Simulation summary

Measurements on LuNi2B2C (I4/mmm) find a C33 of 306.8 GPa (77 K, ultrasonic phase method), a C44 of 59.7 GPa (77 K, ultrasonic phase method) and a C66 of 157.1 GPa (77 K, ultrasonic phase method). r2SCAN predicts that LuNi₂B₂C (I4/mmm) has a C33 of 337 GPa, a C44 of 61.8 GPa and a C66 of 156 GPa.